Simulation summary

CaMgBeN2 in C2/m, no. 12
functional: r2SCAN
computed Kane energy of the transition across the least direct gap: 0.00 eV

Ca2CdP2 in Cmc21
functional: r²SCAN+rVV10
largest coupling of a longitudinal thickness vibration: 5.8 %
largest longitudinal piezoelectric strain coefficient: 19.3 pC/N
largest longitudinal piezoelectric stress coefficient: 0.77 C/m²
largest transverse coefficient e31,f of a clamped film: 0.95 C/m²
largest longitudinal piezoelectric voltage coefficient: 114.1 mV m/N
largest harvesting figure e31,f²/ε: 5.8 GPa

LaAg2 in Imma, no. 74
functional: PBE
density: 7.89 g/cm³
cohesive energy: 3.40 eV/atom
states at Fermi level: 0.86 per eV per atom

TiSe2 in I41/amd
functional: WC
volume: 21.3 Å³/atom
measured: TiSe2 (P-3m1): volume = 21.80 Å³/atom (diffraction)

RbNa2Au3Te3 in R-3c, no. 167
functional: r2SCAN
volume: 31.6 Å³/atom

LiPt2 in Fd-3m, no. 227, wavelength: 633, thickness: 10
functional: PBEsol
least plasma energy over polarisations: 5.58 eV
ratio of the second-greatest to the greatest of the three principal plasma energies: 1
reflectance at 633 nm: 77 %
plasmonic quality −ε1/ε2 at 633 nm: 0.92
lightness L*: 88
redness a*: 3

TlPbBr2Cl in Cmcm
functional: r²SCAN+rVV10
lowest optical vibration: 24 cm⁻¹
highest vibration at Γ, with the longitudinal shift: 221 cm⁻¹
total width of the hyperbolic ranges: 119 cm⁻¹
lowest polar vibration: 36 cm⁻¹

YCrP in P4/nmm, no. 129
functional: r2SCAN
formation energy: -0.99 eV/atom

KI in Fm-3m
functional: PBE
computed band gap: 3.87 eV
measured: band gap = 6.2 eV (B1 (NaCl-type))

WSeTe in R3m, sheet, 2 layers
functional: PBE+D3(BJ)
cleavage energy: 0.66 J/m2

AgInW2O8 in P2/c, -2.4% biaxial strain in the (001) plane
functional: PBE0@PBE
computed band gap: 4.44 eV
measured: AgInW2O8 (P2/c): band gap = 3.12 eV (nanostructure, UV-vis diffuse reflectance)

AuScO2 in R-3m, no. 166
functional: HSE06
volume: 13.8 Å³/atom